DFT results

When Fe$_{3}$Mn$_{8}$Nb (P3m1, trigonal) is calculated with PBEsol+DMFT, the Sommerfeld constant is 51.82 mJ/(mol K²).

When MgPbSeTe (R3m, rhombohedral) is calculated with PET-OMAD-S (machine-learned potential), the lowest optical-branch frequency at the BZ center (negative for an imaginary mode) is 65.22 cm⁻¹, the average linear thermal expansion coefficient at 300 K is 18.27 ppm/K, the α$_{⊥c}$(300 K) is 23.82 ppm/K, the linear thermal expansivity along c at 300 K is 7.164 ppm/K, the Gruneisen gamma at 300 K is 1.763 and the isobaric heat capacity at 300 K is 100.04 J/(mol K).

We ran r2SCAN+rVV10 on TaSbF10 (P-1) and found that its heat capacity at constant volume (50 K) is 65 J/(mol K), its heat capacity at constant volume (100 K) is 133 J/(mol K), its heat capacity at constant volume (200 K) is 204 J/(mol K), its heat capacity at constant volume (298 K) is 240 J/(mol K), its heat capacity at constant volume (600 K) is 280 J/(mol K) and its heat capacity at constant volume (1000 K) is 292 J/(mol K).

When Sc4InGa3 (Pmm2) is calculated with r2SCAN, the energy above the convex hull is 53 meV per atom, the cohesive energy per atom is 3.98 eV/atom, the total density of states (TDOS) at E$_{F}$ is 0.73 per eV per atom, the Sommerfeld parameter γ from the bare DOS at E$_{F}$ is 13.76 mJ/(mol K²) and the crystallographic density D$_{x}$ is 4.98 g/cc.

When Pt$_{12}$RuMg$_{3}$ (P4/mmm, tetragonal) is calculated with r2SCAN, the energy above the convex hull is 13 meV per atom, the cohesive energy per atom is 5.44 eV/atom, the total density of states (TDOS) at E$_{F}$ is 0.80 per eV per atom, the Sommerfeld parameter γ from the bare DOS at E$_{F}$ is 29.9 mJ/(mol K²), the crystallographic density D$_{x}$ is 17.24 g/cc and the formation energy E$_{f}$ calculated with spin–orbit coupling (SOC) is -0.445 eV/atom.

When Mn$_{8}$Co$_{2}$PtFe (Pm, monoclinic) is calculated with PBEsol+DMFT, the Sommerfeld constant is 112.49 mJ/(mol K²).

We ran r2SCAN+rVV10 on Zr(NH3)F4 (P-1) and found that its vib. entropy (50 K) is 9.0 J/(mol K), its vib. entropy (100 K) is 35.1 J/(mol K), its vib. entropy (200 K) is 94.5 J/(mol K), its vib. entropy (298 K) is 144.9 J/(mol K), its vib. entropy (600 K) is 255.6 J/(mol K) and its vib. entropy (1000 K) is 349.2 J/(mol K).

When Ba$_{6}$TeSe$_{5}$ (C2/m, monoclinic) is calculated with r2SCAN+rVV10, the heat capacity at constant volume (50 K) is 168 J/(mol K), the heat capacity at constant volume (100 K) is 254 J/(mol K), the heat capacity at constant volume (200 K) is 287 J/(mol K), the heat capacity at constant volume (298 K) is 294 J/(mol K), the heat capacity at constant volume (600 K) is 298 J/(mol K) and the heat capacity at constant volume (1000 K) is 299 J/(mol K).

When Y2Al3Si2 (C2/m) is calculated with r2SCAN, the equilibrium volume at 300 K is 19.29 Å3/atom, the density at 300 K is 3.87 g/cc, the bulk modulus K$_{0}$ in the static approximation is 91 GPa, the incompressibility at 0 K is 89 GPa, the incompressibility at 300 K is 87 GPa and the isobaric heat capacity at 300 K is 161.7 J/(mol K). Experiment gives it a volume of 19.11 Å³/atom (293 K, diffraction).

When Heusler SnPd$_{2}$Lu is calculated with r2SCAN, the heat capacity at constant volume (50 K) is 55.2 J/(mol K), the heat capacity at constant volume (100 K) is 84.0 J/(mol K), the heat capacity at constant volume (200 K) is 95.2 J/(mol K), the heat capacity at constant volume (298 K) is 97.6 J/(mol K), the heat capacity at constant volume (600 K) is 99.2 J/(mol K) and the heat capacity at constant volume (1000 K) is 99.6 J/(mol K).

When Zn$_{2}$Ir$_{2}$B (Cmcm, orthorhombic) is calculated with r2SCAN, the energy above the convex hull is 0.0 meV per atom, the cohesive energy per atom is 5.01 eV/atom, the total density of states (TDOS) at E$_{F}$ is 0.24 per eV per atom, the Sommerfeld parameter γ from the bare DOS at E$_{F}$ is 2.85 mJ/(mol K²), the crystallographic density D$_{x}$ is 13.81 g/cc and the formation energy E$_{f}$ calculated with spin–orbit coupling (SOC) is -0.316 eV/atom.

When VCs$_{2}$F$_{6}$ (Immm, orthorhombic) is calculated with r2SCAN+U, the heat capacity at constant volume (50 K) is 78.3 J/(mol K), the heat capacity at constant volume (100 K) is 123.3 J/(mol K), the heat capacity at constant volume (200 K) is 172.8 J/(mol K), the heat capacity at constant volume (298 K) is 194.4 J/(mol K), the heat capacity at constant volume (600 K) is 216.0 J/(mol K) and the heat capacity at constant volume (1000 K) is 221.4 J/(mol K).

When Y4Mg3Ni (P4/mmm) is calculated with r2SCAN, the energy above the convex hull is 37 meV per atom, the cohesive energy per atom is 3.43 eV/atom, the total density of states (TDOS) at E$_{F}$ is 0.78 per eV per atom, the Sommerfeld parameter γ from the bare DOS at E$_{F}$ is 14.80 mJ/(mol K²) and the crystallographic density D$_{x}$ is 3.99 g/cc.

When Bi$_{5}$SnSr$_{8}$ (I$\bar{4}$, tetragonal) is calculated with r2SCAN+rVV10, the energy above the convex hull is 58 meV per atom, the cohesive energy per atom is 3.29 eV/atom, the total density of states (TDOS) at E$_{F}$ is 0.12 per eV per atom, the Sommerfeld parameter γ from the bare DOS at E$_{F}$ is 4.1 mJ/(mol K²), the crystallographic density D$_{x}$ is 5.98 g/cc and the formation energy E$_{f}$ calculated with spin–orbit coupling (SOC) is -1.017 eV/atom.

When In$_{2}$AgNi$_{2}$Pd$_{3}$ (R3m, rhombohedral) is calculated with PBEsol+DMFT, the Sommerfeld constant is 20.696 mJ/(mol K²).

When Hf3VCo4 (P4/mmm) (-2% biaxial strain in the (001) plane) is calculated with PBEsol+DMFT, the Sommerfeld constant is 43.232 mJ/(mol K²).